Computed values

orthorhombic potassium iron selenide K3Fe2Se4 (Pnma) / r²SCAN+rVV10 / electron effective mass along b 4.7 m₀ / m_e*[100] 10 m₀ / electron effective mass along the c axis 13 m₀
monoclinic magnesium vanadium sulfide MgVS2 (C2/m) / DFT (PBEsol) (remark: doubtful: differences from other cells or methods may come from unequal k-meshes, smearings or other settings) / largest single-site spin moment (m_max) 2.257 μB
tetragonal C1 Si5 Sn2 (I-4), (001) plane strained biaxially by +3.6% / PBE0 (remark: doubtful) / calculated smallest valence-to-conduction band gap at the same k-point 1.172 eV
monoclinic strontium yttrium rhodium oxide Sr2YRhO6 (P2_1/c) / r2SCAN meta-GGA / spontaneous magnetization 0.17 T / P(E_F) -100 %
orthorhombic C2 Ca1 O6 Sr1 (Pmc2_1), interstitial H atom, in the growth environment that most promotes this defect / r²SCAN with HSE06 band edges / formation energy at the VBM for charge state +1 -1.34 eV / formation energy at the VBM for charge state -1 5.32 eV
cubic rhodium sulfide Rh3S4 (Fd-3m) / r2SCAN meta-GGA / 4d-projected electron count per Rh site in the occupied bands 7.9 / occupied Rh 4d band center relative to the Fermi level -2.98 eV / 3p-projected electron count per S site in the occupied bands 4.3 / occupied S 3p band center relative to the Fermi level -4.63 eV
monoclinic bismuth magnesium oxide Bi2MgO4 (C2/m), interstitial H atom / DD-RSH-CAM / ε(+/-) − E_v 3.68 eV / E_c − ε(+/-) 0.39 eV
hexagonal H3 N1 O6 Ra2 (P-62m) / r2SCAN meta-GGA / hull distance 0.0 meV per atom / E_coh 4.25 eV/atom / density 5.43 g/cm³ / formation energy with SOC -1.604 eV/atom
GaAlNAs (P2221), Sb substituting for As, 1 in 8 / MS-PBEl / density of electronic states g(E) within roughly 0.4 eV on either side of the Fermi level 0.152 states/eV per atom
monoclinic europium rhodium titanium oxide Eu2RhTiO6 (C2/m) / HSE06 hybrid DFT / calculated E_g (one spin channel) 2.75 eV
scheelite HfGeO4 / HSE06 hybrid DFT / calculated bandgap energy 6.25 eV
SrCaHf2O6 (I-42m) / PBE0@PBE / calculated smallest valence-to-conduction band gap at the same k-point 6.757 eV
triclinic Ag1 Al1 O8 Si3 (P-1) / r2SCAN meta-GGA / 4d-projected electron count per Ag site in the occupied bands 9.9 / VBM-referenced center of mass of the occupied Ag 4d partial DOS -0.99 eV / 3p-projected electron count per Al site in the occupied bands 0.7 / VBM-referenced center of mass of the occupied Al 3p partial DOS -4.62 eV / 3p-projected electron count per Si site in the occupied bands 0.9 / VBM-referenced center of mass of the occupied Si 3p partial DOS -5.66 eV
cinnabar-type HgSe (P3_221), Se interstitial, in the growth environment that most promotes this defect / r²SCAN+rVV10 with HSE06 band edges / formation energy for E_F in the middle of the band gap 1.27 eV
trigonal Hf3 S5 Se3 Zr1 (P3m1), substitutional Lu on the Hf site (site 2 of 3), 1 out of 9 / r²SCAN+D3(BJ) / substitution energy E_sub 0.36 eV
AuGeP (C2) / HSE06 + SOC / σ/τ (undoped, 300 K) 2.3e-05 ×10¹⁸ per Ω m s / σ/τ (undoped, 600 K) 0.021 ×10¹⁸ per Ω m s / σ/τ (undoped, 900 K) 0.30 ×10¹⁸ per Ω m s
rhombohedral sodium fluoride Na4F (R-3m) / anisotropic Eliashberg theory in r²SCAN / superconducting transition temperature from anisotropic Eliashberg theory with the r2SCAN functional 0.0 K
trigonal Y2O2S, electrons as charge carriers / r²SCAN + SOC / maximum PF/τ at 300 K 6.8 ×10¹⁰ W/(m K² s) / maximum PF/τ at 600 K 19 ×10¹⁰ W/(m K² s) / maximum PF/τ at 900 K 36 ×10¹⁰ W/(m K² s)
LaYFe2Si4 (Pm) / r2SCAN meta-GGA / ΔE_f -0.59 eV/atom
hexagonal indium gallium selenide InGaSe3 (P6_1) / r²SCAN+rVV10 / hull distance 0.0 meV per atom / E_coh 3.45 eV/atom / density 5.27 g/cm³
Au(111) on W2B(101) (CuAl2 structure) / r²SCAN+rVV10 / separation work 3.28 J/m² / contact angle 0 ° / interface spacing 2.07 angstrom
RbLi2Mg2F7 (I4/mmm) / r2SCAN meta-GGA / main component V_zz of the EFG tensor at Rb -1.67 ×10²¹ V/m² / η of the EFG at Rb 0.00 / magnitude of the Rb quadrupole coupling constant 5.38 MHz / frequency of the uppermost Rb NQR line 2.69 MHz / main component V_zz of the EFG tensor at Li 0.028 ×10²¹ V/m² / η of the EFG at Li 0.00
rhombohedral intermetallic La3Rh2Ir7 (R-3m) / r2SCAN meta-GGA / Im ε_inter at ħω = 0.5 eV 92 / Im ε_inter at ħω = 0.75 eV 52 / Im ε_inter at ħω = 1 eV 49 / Im ε_inter at ħω = 1.25 eV 49 / Im ε_inter at ħω = 1.5 eV 49 / Im ε_inter at ħω = 2 eV 34
anatase (TiO2), substitutional Se on the O site / HSE06 hybrid DFT (remark: further charges may be stable) / ε(2+/0) − E_v 2.63 eV / E_c − ε(2+/0) 1.04 eV
CeVO4 (C2/m) / r2SCAN meta-GGA / bulk modulus B_0 38 GPa; vs observed: CeVO4 (zircon, I41/amd): bulk modulus 125 GPa (powder, 300 K, high-pressure synchrotron XRD)
β-Ga2Se3(021) surface / r2SCAN meta-GGA / E_surf 0.47 J/m²
triclinic Ca1 Mg1 O7 P2 (P-1), Mg vacancy / r²SCAN with HSE06 band edges / FWHM at 300 K of the luminescence from electron capture by a centre of charge -1 0.89 eV
NaSr4F10 (C2/m) / HSE06 hybrid DFT / calculated bandgap energy 3.44 eV
monoclinic hafnium titanium iodide HfTiI6 (C2/m) / r²SCAN+U+rVV10 shifted to the HSE06 gap / refractive index in the long-wavelength limit 2.35 / electronic dielectric constant 5.54 / long-wavelength Δn 0.345 / birefringence Δn at 589 nm 0.366 / direct absorption onset at α = 1 μm⁻¹ 1.84 eV
tetragonal As1 Mg1 Na1 O4 (I-4), under 10 GPa / HSE06+BSE / electron–hole binding energy of the lowest direct excitonic state 1.516 eV / first bright exciton energy E_X 5.510 eV / real part of the complex refractive index at 589 nm with excitonic effects 1.687
orthorhombic rubidium palladium rhodium fluoride RbPdRhF6 (Imma) / r2SCAN meta-GGA / 2p-projected electron count per F site in the occupied bands 5.6 / VBM-referenced center of mass of the occupied F 2p partial DOS -4.56 eV
tetragonal As3 Fe4 La8 N12 Si1 Ti4 (P4mm), double counting: fixed, bands: pbesol, kelvin: 600 / PBEsol+DMFT at 600 K with a fixed double counting, paramagnetic / DMFT gap in the paramagnetic phase 0.0 eV / mass enhancement m*/m from DFT+DMFT 2.54 / Sommerfeld coefficient γ per formula unit from DMFT 76.1 mJ/(mol K²) / maximum persistent local magnetic moment along one axis in the paramagnetic state (DMFT) 1.23 μB / largest instantaneous local magnetic moment along one axis from DMFT 2.13 μB